* Rb3TlO3 [P-1, No. 2]: GGA-PBE atomic volume 24.4 Å³/atom
* ScMgB [P63/mmc], no spin: r²SCAN heat of formation -0.45 eV per atom
* Ba2MnTiO6 [R-3m]: r²SCAN heat of formation -3.00 eV per atom
* Ba2Bi3 [Immm, No. 71]: r2SCAN+rVV10, at 300 K with vibrations phonon-corrected volume V at room temperature from the r2SCAN meta-GGA 39.24 Å³/atom [experimental value: volume 38.43 Å³/atom (293 K, diffraction)]
* Li4Ba3Sb4 [Immm, No. 71]: GGA-PBE heat of formation -0.91 eV per atom
* Mg4SnSi [P4/mmm]: GGA-PBEsol volumetric mass density 2.908 g/cm³, nearest-neighbor distance averaged over all atoms 2.800 Å, average distance from Si to its 8 nearest neighbors 2.786 Å, average distance from Sn to its 8 nearest neighbors 2.873 Å
* Sc2InGaS6 [Cm, No. 8]: LDA (VWN) theoretical band gap 1.32 eV
* SrAlSiH [P3m1]: PBE+D3 atomic volume 18.8 Å³/atom
* beta-SnS [Cmcm]: HSE06+D3 heat of formation -0.52 eV per atom [experimental value: SnS (Pnma): formation enthalpy -100 kJ/mol, or -0.518 eV/atom (298 K)]
* W [Im-3m], +1% biaxial strain in the (111) plane: GGA-PBEsol electronic DOS in a window of about ±0.2 eV centered on the Fermi energy 0.455 states/eV per atom, ⟨v_F⟩ 8.066 10⁵ m/s, directionally averaged bare plasma frequency 7.660 eV, ħω_p,ab 7.615 eV, Drude plasma frequency for light polarized along c 7.749 eV, ρ × λ (directional average) 8.205 10⁻¹⁶ Ω m² [experimental value: W (Im-3m): product of resistivity and mean free path 10.1 10⁻¹⁶ Ω m² (film, by Fuchs' model, Fuchs-Sondheimer fit of resistivity against thickness); unstrained W (Im-3m): plasma energy 6.4 eV, plasma energy 7 eV (infrared surface-wave interferometry), plasma energy 6.2 eV (295 K, Drude fit)]
* HgAu2SiTe4 [I-42m, No. 121]: r2SCAN+rVV10 volumetric mass density 7.74 g/cm³, cohesive energy 2.93 eV per atom, total density of states (TDOS) at E_F 0.02 per eV per atom
* Ca2Ni9O13 [C2/m, No. 12]: PBE+U maximum atom-resolved spin moment 1.740 Bohr magnetons
* LaGe5 [Immm, No. 71]: PBEsol with the coupling to phonons electronic specific heat coefficient γ 12.23 mJ/(mol K²)
* L12 Ni3In: GGA-PBEsol heat of formation -0.07 eV per atom [experimental value: Ni3In (P63/mmc): formation enthalpy -47.1 kJ/mol (at 298 K)]
* rocksalt strontium monotelluride [Fm-3m, No. 225]: GGA-PBEsol atomic volume 36.2 Å³/atom
* MgO (magnesium monoxide): PET-OMAD-S (machine-learned potential) (remark: without LO-TO splitting) highest-frequency Γ mode without LO–TO splitting 399 cm⁻¹ [experimental value: highest zone-centre phonon 396 cm⁻¹ (rocksalt, single crystal, 300 K, infrared spectroscopic ellipsometry)]